Crystal & Space group & Case & Functional & Result & experiment \\
\hline
PbAs$_2$O$_6$ & P-31m & - & revTPSS & energy of formation -1.30 eV/atom & - \\
vanadium metal & Im-3m & biaxially strained by +0.75% in the (110) plane & DFT-PBE & density of states within about 0.2 eV of the Fermi level 1.802 states/eV per atom; mean Fermi velocity 3.868 10⁵ m/s; Drude plasma energy (mean over directions) 8.036 eV; resistivity times mean free path, ρλ (mean over directions) 3.513 10⁻¹⁶ Ω m²; energy relative to the unstrained cell 0.769 meV/atom; mean in-plane stress, positive in tension 1.194 GPa & unstrained V (Im-3m): plasma energy = 4.9 eV (295 K, Drude fit) \\